## trigonal MnNi3Ga2 (P-3m1), (0001) in-plane biaxial strain of -1.5%
HSE06 hybrid DFT results
remark: doubtful
atomic volume: 12 Å3/atom

## tetragonal TaCu3Al2 (P4/mmm)
DFT (PBEsol) results
atomic volume: 13 Å3/atom

## monoclinic Sr8PtAg2 (C2/m)
r2SCAN meta-GGA results
atomic volume: 43 Å3/atom

## orthorhombic Ni2SiP (Pbca)
r2SCAN meta-GGA results
atomic volume: 12 Å3/atom

## fergusonite lutetium niobate
HSE12s+SOC results
atomic volume: 12 Å3/atom

## Y3Ta2N6 (I4/mmm)
r2SCAN meta-GGA results
atomic volume: 14 Å3/atom

## tetragonal diplatinum silicide, ε_[001] = +1%, uniaxial
MACE-MPA-0 (machine-learned potential) results
atomic volume: 16 Å3/atom
measured: unstrained Pt2Si (I4/mmm): volume = 15.49 Å³/atom (diffraction)

## NaTi2BiO6 (R3)
HSE06 hybrid DFT results
atomic volume: 12 Å3/atom

## Ba2Zr7O16 (R-3)
r2SCAN meta-GGA results
atomic volume: 13 Å3/atom

## cubic niobium monoxide (Pm-3m), pressure: 7.5 GPa
BEEF-vdW results
atomic volume: 12 Å3/atom
measured: NbO (Pm-3m) at ambient pressure: volume = 12.44 Å³/atom (diffraction)

## CsCl-type CoGa, ε_[001] = +2%, uniaxial
r2SCAN meta-GGA results
atomic volume: 12 Å3/atom
measured: unstrained CoGa (Pm-3m): volume = 11.92 Å³/atom (diffraction)

## orthorhombic La4YC10 (Fmmm)
r2SCAN meta-GGA results
atomic volume: 17 Å3/atom

## tetragonal Sc2TaRu5B2 (P4/mbm)
r2SCAN meta-GGA results
atomic volume: 14 Å3/atom

## monoclinic Ba(O2)3 (C2/c)
r2SCAN meta-GGA results
atomic volume: 18 Å3/atom

## Ni2TiIn (Fm-3m)
r2SCAN meta-GGA results
atomic volume: 14 Å3/atom

## Ba3SrZn2 (P4/mmm)
r2SCAN meta-GGA results
atomic volume: 43 Å3/atom

## α-yttrium pyrosilicate
r2SCAN meta-GGA results
atomic volume: 12 Å3/atom
measured: volume = 11.89 Å³/atom (diffraction)

## RbGd2AlTa2O10 (P21/c)
r2SCAN+rVV10 results
atomic volume: 13 Å3/atom

## trigonal Sb3TeI4Cl3 (P3m1)
r2SCAN+rVV10 results
atomic volume: 37 Å3/atom

## cubic Ni2ZnGa (Fm-3m)
r2SCAN meta-GGA results
atomic volume: 12 Å3/atom

## Si4CGe3 (P3m1)
r2SCAN meta-GGA results
atomic volume: 18 Å3/atom

## cubic KBaP (F-43m), (110) in-plane biaxial strain of +1.2%
DFT (PBEsol) results
atomic volume: 36 Å3/atom

## orthorhombic AuSi (Pnma)
r2SCAN meta-GGA results
atomic volume: 19 Å3/atom

## hexagonal CdAgBi (P63mc)
DFT (PBEsol) results
atomic volume: 25 Å3/atom

## chalcopyrite-type zinc tin antimonide
PET-MAD-S 1.6+D3(BJ) (machine-learned potential) results
atomic volume: 31 Å3/atom

## tetragonal Ti3Pt4 (I4/mmm), ε_[100] = -0.8%, uniaxial
PET-MAD-S 1.6 (machine-learned potential) results
atomic volume: 16 Å3/atom

## tetragonal Sr2NiAuN (P4/mmm)
r2SCAN meta-GGA results
atomic volume: 21 Å3/atom

## CaMg14Hf (P4/mmm)
r2SCAN meta-GGA results
atomic volume: 23 Å3/atom

## pyrochlore lanthanum zirconate
r2SCAN+rVV10 results
atomic volume: 14 Å3/atom
measured: volume = 14.35 Å³/atom (diffraction)

## cubic Zr6PtGa (Pm-3)
r2SCAN meta-GGA results
atomic volume: 20 Å3/atom

## tetragonal K2ScCl5 (P4/mmm)
r2SCAN+D3(BJ)-ATM+SOC results
atomic volume: 30 Å3/atom

## tetragonal NiPdIn4 (P4/mmm)
OFR2 results
atomic volume: 20 Å3/atom